Compound  Space group  System  Method  Mean atomic volume [Å^3/atom]  experiment
rocksalt NaF  -  -0.5% biaxial strain in the (001) plane  WC  12  unstrained NaF (Fm-3m): volume 12.49 Å³/atom (341 K, diffraction)
CdCl  Cmc2_1  -  r²SCAN+rVV10  27  -
Bi2Sb2S3Se3  R3m  +1% uniaxial strain along [1-100]  revPBE+D3  27  -
WLi3O3F3  P2_1/m  -  r²SCAN+rVV10  11  -